MgLa2SnO6 in #148
functional: r2SCAN+D3(BJ)-ATM
static εr: 38.5
lab value: LaMg0.5Sn0.5O3 (alloy, P21/c): static permittivity 20 (ceramic, microwave frequency)

TaCuSn2 in #129
functional: DFT-r2SCAN
calculated Eg^SOC: 0.00 eV

BaSrTi2N4 in #99, temperature: 300 K
functional: DFT-r2SCAN
κL: 7.3 W/(m K)
lattice contribution to thermal conductivity in the isotopically pure limit: 7.4 W/(m K)
phonon thermal conductivity for a grain size of 100 nm: 5.1 W/(m K)
lattice thermal diffusivity: 3.4 mm²/s
volumetric heat capacity at constant volume: 2.13 MJ/(m³ K)
heat-capacity-weighted anharmonic linewidth (% of frequency): 1.8

Mg2GaCr3S8 in #166
functional: r2SCAN with spin–orbit coupling
magnetocrystalline anisotropy energy per unit volume: -0.10 MJ/m³
anisotropy energy E_ani: -0.056 meV per magnetic atom

Zr3Te4 in #176
functional: r2SCAN+rVV10
NN Zr–Te separation: 2.89 Å

Rb2SnSbH in P21/m
functional: r2SCAN+rVV10 shifted to the HSE06 gap
refractive index at 589 nm in a direction 50° from the a axis: 2.48
index of refraction at 589 nm for light polarized 38° from the c-axis: 2.84
refractive index n along [010] at λ = 589 nm: 4.06

Pd6Sn2P in #189
functional: DFT-r2SCAN
EFG Vzz (Sn): 10.4 ×10²¹ V/m²
EFG asymmetry (Sn): 0.00
EFG Vzz (P): -1.05 ×10²¹ V/m²
EFG asymmetry (P): 0.00

Ag3PS4 in #31, -1% (100) biaxial strain
functional: evGW0@r2SCAN
calculated lowest direct bandgap: 2.310 eV
lab value: unstrained Ag3PS4 (Pmn21): optical gap 2.43 eV (at room temperature, by diffuse reflectance)